Computed values

When LiLaI2 (P-3m1) is calculated with r²SCAN+rVV10, the E_f is -1.29 eV/atom.
When Ta2NbSi9C12 (#157) is calculated with DFT-PBE, the E_f is -0.05 eV/atom.
When TlNiBrCl2 (#140) is calculated with r²SCAN+U+rVV10, the E_f is -0.95 eV/atom.
We ran vdW-DF-cx on β-silicon nitride (initialized in the P63 phase) and found that its E_f is -1.33 eV/atom. In the lab, Si3N4 (P63/m) shows a formation enthalpy of -828 kJ/mol (powder, 298.15 K, fluorine combustion calorimetry).
We ran DFT-PBE on ScPtSn (P-62m) and found that its E_f is -0.99 eV/atom.
When RbCuCr2O8 (C2/m) is calculated with DFT (r2SCAN), the E_f is -1.62 eV/atom.
When Zr3N2Se2Br2 (C2/m) is calculated with r²SCAN+rVV10, the E_f is -1.55 eV/atom.
We ran vdW-DF3-opt2 on lanthanum oxybromide (LaOBr) (#129) and found that its E_f is -3.15 eV/atom.